Calculated properties

compound & symmetry & system & theory & remark & result & experiment \\
\hline
MgAl2S4 & P-3m1 & - & r2SCAN+rVV10 & - & net magnetization 0.00 μ_B/atom & - \\
AuPd$_{2}$Fe & No. 123 & - & r²SCAN & - & calculated E$_{g}$ (with SOC) 0.00 eV & - \\
SrBaS$_{6}$ & No. 7 & 2/2 superlattice & HSEsol & doubtful: the cells may differ in a second way, such as a distortion that only some of them made, so their differences needn't come from the stated change & calculated electronic band gap 2.18 eV & - \\
In2AlP2As & P3m1 & - & TM & - & volume 24.4 Å3/atom & - \\
In$_{4}$MnMgS$_{8}$ & No. 160 & 600 K & r²SCAN & - & lattice component of thermal conductivity (κ$_{l}$) 2.5 W/(m·K); isotopically pure lattice thermal conductivity 2.5 W/(m·K); κ$_{L}$ at 100 nm grain size 1.5 W/(m·K); thermal diffusivity of the lattice 1.4 mm²/s; C$_{V}$ per unit volume 1.81 MJ/(m³ K); heat-capacity-weighted anharmonic phonon linewidth as a percentage of frequency 5.1 & - \\
H$_{8}$TiP$_{2}$F$_{6}$ & No. 164 & - & rev-vdW-DF2 & - & E$_{f}$ -1.43 eV atom⁻¹ & - \\
chalcanthite (CuSO$_{4}$·5H$_{2}$O) & - & - & BLYP & - & length of lattice vector a 6.051 Å; b-axis length 6.140 Å; lattice parameter c 11.586 Å; α 79.44 °; lattice parameter β 81.79 °; γ 74.76 ° & a = 5.968, b = 6.096, c = 10.637 Å (single crystal, 100 K, single-crystal X-ray diffraction, on the paper's own axes) \\
Ho2O2(SO4) & C2/c & - & HSE & 4f levels left out & calculated minimum direct band gap 7.22 eV & - \\